Computed values

Ti4Ga5Al (space group P4/m) by r²SCAN => volume 16 Å³/atom
HfWO5 (space group Pm) by GGA-PBEsol => volume 14 Å³/atom
BaCo2F6 (space group P-31m) by r²SCAN => volume 16 Å³/atom
Ca2PdF6 (space group P4_2/mnm) by r²SCAN => volume 15 Å³/atom
MgInSnSb (space group P4mm) by r²SCAN => volume 26 Å³/atom
Ba2N2Br (space group C2/c) by GGA-PBEsol => volume 24 Å³/atom
Yb2Pd3Ir (space group R-3m) by SevenNet-l3i5 (machine-learned potential) => volume 18 Å³/atom
La2CoIrGe2 (space group P-4m2) by r²SCAN => volume 22 Å³/atom
SrCo2Ga (space group P6_3/mmc) by r²SCAN => volume 20 Å³/atom
Ca4Mg3Cu2 (space group C2/m) by r²SCAN => volume 28 Å³/atom
Sc2Co3Ga9 (space group C2/c) by r²SCAN => volume 15 Å³/atom
C5H7I2N5 (space group Pnma) by SevenNet-0+D3(BJ) (machine-learned potential) (remark: doubtful: it relaxed to a cell whose proportions differ from the given one's by over 8%) => volume 13 Å³/atom
beta1-Cu3Al (space group Fm-3m), +1% uniaxial strain along [001] by mBEEF => volume 12 Å³/atom
K2FeNp3O12 (space group C2/m) by r²SCAN => volume 17 Å³/atom
B20 manganese monosilicide (space group P2_13) by PBE0 => volume 13 Å³/atom [measured: volume 11.82 Å³/atom (diffraction)]
InAlGa3P3As2 (space group Cm) by GGA-PBEsol => volume 22 Å³/atom
PbRuO3 (space group P2_1/m), at 6 gigapascals by HSE06+D3 => volume 12 Å³/atom
CoNiCu6 (space group P3m1) by GGA-PBEsol => volume 11 Å³/atom
Ca2Y4Pt5Au (space group I4/mmm) by r²SCAN => volume 22 Å³/atom
Sr2C3 (space group C2/m) by r²SCAN => volume 17 Å³/atom
Lu4O4Se3 (space group Amm2) by r²SCAN => volume 17 Å³/atom
LaSnSbO6 (space group P312) by r²SCAN => volume 14 Å³/atom
RbAlTiO4 (space group Pna2_1) by r²SCAN => volume 17 Å³/atom
Cs2ZnI3Cl (space group Immm) by PET-MAD-S 1.6 (machine-learned potential) => volume 41 Å³/atom